First-principles data

| Crystal | Symmetry | System | observed | Functional | Result |
|---|---|---|---|---|---|
| BaNiF4 | Cmc21 | - | - | r²SCAN+U and HSE06 | elastic constant (C44) 21.4 GPa; elastic constant (C55) 45.1 GPa; elastic constant (C66) 29.9 GPa |
| Au5PdSc6 | Cmmm, No. 65 | - | - | DFT (r2SCAN) | plasma frequency 4.71 eV; rms Fermi velocity 5.34 ×10⁵ m/s; resistivity times mean free path 12.6 ×10⁻¹⁶ Ω m²; lowest plasma frequency 4.17 eV; highest plasma frequency 5.48 eV; resistivity times mean free path along best axis 9.90 ×10⁻¹⁶ Ω m² |
| Ca2MgPd4Sb3 | P-4m2 | - | - | DFT (r2SCAN) | plasma frequency 4.11 eV; rms Fermi velocity 5.81 ×10⁵ m/s; resistivity times mean free path 17.5 ×10⁻¹⁶ Ω m²; lowest plasma frequency 3.94 eV; highest plasma frequency 4.20 eV; resistivity times mean free path along best axis 16.1 ×10⁻¹⁶ Ω m² |
| MnCs2I5Br | I4mm, No. 107 | - | - | DFT (PBEsol) | lowest optical phonon at the zone centre (negative if imaginary) 25.93 cm⁻¹ |
| cubic perovskite PdEuH3 (100) | - | outermost layer half a plane of PdH2, subsurface EuH | - | DFT (r2SCAN) | surface energy 1.0 J/m2 |
| FeScGe | I4/mmm, No. 139 | - | - | DFT (r2SCAN) | shear modulus 63.0 GPa; Young's modulus 158 GPa; Poisson ratio 0.25; density 5.81 g/cm³; hydrostatic bulk modulus 105 GPa; universal anisotropy index 1.0 |
| NpNaH2Cl8 | P-1, No. 2 | - | - | r²SCAN+rVV10 | field gradient Vzz (Na) -0.20 ×10²¹ V/m²; field gradient's asymmetry (Na) 0.38; quadrupole coupling size (Na) 0.504 MHz; highest NQR line (Na) 0.258 MHz; field gradient Vzz (H) 2.38 ×10²¹ V/m²; field gradient's asymmetry (H) 0.02 |
| InRb2CsCl6 | R3, No. 146 | - | - | PET-OMat-S (machine-learned potential) | lowest optical phonon at the zone centre (negative if imaginary) 43.07 cm⁻¹ |
| PtPd4MnAs | P4/mmm, No. 123 | - | - | DFT (r2SCAN) | field gradient Vzz (Mn) 0.47 ×10²¹ V/m²; field gradient's asymmetry (Mn) 0.00; quadrupole coupling size (Mn) 3.73 MHz; highest NQR line (Mn) 1.12 MHz; field gradient Vzz (As) 2.00 ×10²¹ V/m²; field gradient's asymmetry (As) 0.00 |
| sodium monouranate | C2/m, No. 12 | - | Na2UO4 (Pbam): formation enthalpy -1890 kJ/mol (298.15 K, solution calorimetry) | r²SCAN+rVV10 | energy of formation -2.8 eV/atom |
| PtCuMnSc | F-43m, No. 216 | - | - | HISS | volume 16 Å³/atom |
| CaCu2GeSe4 | I-42m, No. 121 | - | - | DFT (PBEsol) | volume 23 Å³/atom |
| Al4PdTi3 (104) | P4/mmm, No. 123 | - | - | the study of adsorption in HSE06+D4 (starting from r²SCAN's structures) | adsorption energy of H by HSE06+D4 -1.21 eV; adsorption energy of N by HSE06+D4 -2.52 eV; adsorption energy of H less that of N by HSE06+D4 1.32 eV |
| Sn4CuFe3Sc4 | Pm, No. 6 | double counting: fixed, bands: r2scan, kelvin: 600 | - | r²SCAN+DMFT at 600 K with a fixed double counting, paramagnetic | paramagnet's gap by DMFT 0.0 eV; paramagnet's largest lasting local moment along one axis by DMFT 1.93 μB; largest instantaneous local moment along one axis by DMFT 2.37 μB |
| SrMgAg2Al2 | P-3m1 | - | - | DFT (r2SCAN) | mean Bader charge (Sr) 1.40 e; mean Bader charge (Mg) 1.57 e; mean Bader charge (Ag) -1.93 e; mean Bader charge (Al) 0.45 e |
| Ca3Pd9B2Bi | P-3m1 | - | - | DFT (r2SCAN) | plasma frequency 2.07 eV; rms Fermi velocity 4.49 ×10⁵ m/s; resistivity times mean free path 55.6 ×10⁻¹⁶ Ω m²; lowest plasma frequency 1.99 eV; highest plasma frequency 2.11 eV; resistivity times mean free path along best axis 53.8 ×10⁻¹⁶ Ω m² |